Calculated properties

Li<sub>2</sub>NiMn<sub>2</sub>O<sub>6</sub> [Cmce, orthorhombic]
functional: r²SCAN+U
remark: has imaginary modes; without LO-TO splitting
top optical phonon: 679 cm-1

CrPtGa [P3m1, trigonal]
functional: rMGGAC
net moment: 1.4 μB/atom

Sc<sub>3</sub>Mg<sub>2</sub> [P4/mmm, tetragonal]
functional: r²SCAN
permittivity at 633 nm (ε1): -0.62
permittivity at 633 nm (ε2): 18

CaPtAsN [P4/nmm]
functional: PET-OMat-S (machine-learned potential)
lowest optical phonon at the zone centre (negative if imaginary): -40.35 cm⁻¹

(110)-oriented La<sub>2</sub>InGe<sub>2</sub> surface [P4/mbm, tetragonal], terminated by Ge over La<sub>2</sub>Ge<sub>2</sub>
functional: r²SCAN
work function: 4.0 eV

C14H13IN2O3 [P-1]
functional: r²SCAN+rVV10
volume: 10 Å³/atom

gadolinium diboride/SiGe(100) Schottky junction
functional: r²SCAN with HSE06 band edges
remark: this method failed its lab check; 4f levels left out
electron barrier: 0.51 eV
hole barrier: 0.53 eV

Sr3Ta5O15 [P4/mbm]
functional: r²SCAN
mean Bader basin volume (Sr): 17.1 Å³
mean Bader basin volume (Ta): 9.1 Å³
mean Bader basin volume (O): 14.0 Å³

melilite-type Sr<sub>2</sub>ZnGe<sub>2</sub>OS<sub>6</sub>
functional: HSE06
lattice constant a: 9.470 Å
lattice constant c: 6.220 Å
density: 3.538 g/cm³
mean distance to the nearest neighbour: 2.229 Å
mean distance from Zn to its 4 nearest neighbours: 2.336 Å
measured: a = 9.432 Å (single crystal, 296 K, single-crystal X-ray diffraction), density = 3.56 g/cm³ (tetragonal, X-ray density)

Ni6Pt5Cu [Immm]
functional: r²SCAN
plasma frequency: 5.09 eV
rms Fermi velocity: 3.35 ×10⁵ m/s
resistivity times mean free path: 8.77 ×10⁻¹⁶ Ω m²
lowest plasma frequency: 4.80 eV
highest plasma frequency: 5.40 eV
resistivity times mean free path along best axis: 8.01 ×10⁻¹⁶ Ω m²

amorphous Sn<sub>0.52</sub>In<sub>0.24</sub>Mg<sub>0.24</sub>O<sub>1.64</sub>
functional: r²SCAN
remark: a learned potential made the glass
static dielectric constant: 14.714

Y<sub>2</sub>Rh<sub>12</sub>Ge<sub>7</sub> [P-6, hexagonal]
functional: r²SCAN
states at the Fermi level: 0.34 per eV per atom

LiCu<sub>2</sub>AsS<sub>4</sub> [I-42m, tetragonal]
functional: r²SCAN
theoretical band gap: 0.8 eV

C2/c clinoferrosilite (FeSiO<sub>3</sub>)
functional: r²SCAN+U
shear modulus: 40 GPa
Young's modulus: 104 GPa
measured: FeSiO3 (ferrosilite): shear modulus = 52 GPa (298 K, polycrystalline average)

AgMg(110) bonded to polar orthorhombic hafnia-structured zirconia(210)
functional: r²SCAN+rVV10
remark: this method failed a lab check: a work of adhesion's change between two substrates
work of separation: 1.37 J/m²
work of adhesion (at most twice the metal's surface energy): 1.37 J/m²
contact angle: 75.0 degrees

ZnGeF<sub>6</sub> [P-31c, trigonal], T/K = 600
functional: r²SCAN
frequency below which heat is carried in 100 nm grains (50%): 68 cm-1
frequency below which heat is carried in 100 nm grains (90%): 230 cm-1